Computed values

Mg2CoTa2O8 [C2/c]
functional: r2SCAN+U
C11: 241 GPa
C12: 108 GPa
C13: 101 GPa
C22: 257 GPa
C23: 114 GPa
C33: 288 GPa

Cu6Zn3Ga2 [C2/m]
functional: r²SCAN
plasma energy ħω_p: 5.98 eV
root-mean-square Fermi velocity: 9.65 ×10⁵ m/s
electrical resistivity times electron MFP: 13.8 ×10⁻¹⁶ Ω m²
minimum plasma energy ħω_p: 5.35 eV
ħω_p (max): 6.51 eV
resistivity scaling figure of merit ρλ for the best axis: 12.0 ×10⁻¹⁶ Ω m²

orthorhombic Y₇SbP₅ [Cmcm, no. 63]
functional: r2SCAN+rVV10
⟨V_Bader⟩(Y): 16.8 Å3
⟨V_Bader⟩(Sb): 44.5 Å3
⟨V_Bader⟩(P): 31.0 Å3

CoRuSe2 [P-4m2]
functional: r2SCAN+rVV10
lattice strain on going from bulk to free-standing monolayer: -0.2 %
d_interlayer (bulk): 5.36 Å
shortest interlayer contact: 3.68 Å

SnGe4Pb [P3m1]
functional: mTASK
density of states within about 0.2 eV of the Fermi energy: 0.051 states/eV per atom

Na3AsS3 [P213], S on As's site
functional: r2SCAN with HSE06 band edges
ZPL energy for hole capture by the 0 charge state: 1.74 eV
structural relaxation energy after a defect of charge 0 captures a hole: 1.35 eV
mean energy of the phonons coupled to hole capture by a centre of charge 0: 18 meV
lower limit of the Huang-Rhys parameter for hole capture at q = 0: 74.4
classical barrier for nonradiative hole capture in charge state 0: 0.03 eV

P63/mcm Ti5Si3(0001) on P-3m1 PtSe2(0001)
functional: r2SCAN+rVV10
separation work: 2.40 J m-2
shortest nearest-neighbour distance across the interface: 2.43 Å
contact potential difference V_CPD: -2.03 eV

A-type sesquioxide-type La₂O₃(0001) with a Pd(111) overlayer
functional: r2SCAN+rVV10
remark: this method failed a lab check: a work of adhesion's change between two substrates
ideal work of separation (W_sep): 1.26 J m-2
adhesion energy Wad (capped at twice the metal's surface energy): 1.26 J m-2
angle of contact: 110 deg

monoclinic LaBiO₃ [C2/c, no. 15]
functional: r²SCAN
V/N: 19 Å³/atom

rhombohedral Ba₄Cr₂WMoO₁₂ [R3̄m, no. 166]
functional: r2SCAN+U
5p orbital population per Ba atom (occupied states): 5.9
Ba 5p-band center vs. VBM (occupied states): -11.95 eV
3d orbital population per Cr atom (occupied states): 4.1
Cr 3d-band center vs. VBM (occupied states): -3.38 eV
5d orbital population per W atom (occupied states): 3.0
W 5d-band center vs. VBM (occupied states): -6.15 eV

Pt2Si3 [P63/mmc], at 8 GPa
functional: r²SCAN
lattice parameter along the a axis: 3.852 Å
unit cell dimension c: 11.89 Å
mass density: 10.31 g/cm³
mean NN distance: 2.431 Å
minimum first-shell coordination distance d_min of Pt: 2.390 Å
maximum first-shell bond length around platinum: 2.675 Å
experiment: Pt2Si3 (P63/mmc): a = 3.841, c = 11.924 Å (film, X-ray diffraction)

hexagonal V₄ZnGeC₂ [P6̄m2, no. 187]
functional: r²SCAN
electrical resistivity at 300 K: 57 uOhm cm

Mg3HgSe4 [Pmn21]
functional: r2SCAN and r2SCAN+rVV10
remark: signs depend on the cell's orientation
electronic term of the EO tensor element r33: -2.37 pm/V
electronic term of the EO tensor element r13: 1.18 pm/V
electronic term of the EO tensor element r51: 1.17 pm/V
electronic term of the EO tensor element r23: 1.15 pm/V
electronic term of the EO tensor element r42: 1.11 pm/V

pyrite-type cadmium peroxide, -2.4% biaxial strain in the (110) plane
functional: r²SCAN
minimum optical phonon frequency ω_min at the Γ point (imaginary modes negative): 74.88 1/cm
average high-frequency dielectric constant: 3.895
n_avg (long-wavelength limit, mean over directions): 1.974

CsLiCdSe2 [I-4m2]
functional: DSH
calculated lowest direct bandgap: 3.267 eV

tetragonal EuMg₂H₆ [P4/mmm, no. 123]
functional: r²SCAN
d ln M/d ln V: 0.00
bulk modulus: 44.8 GPa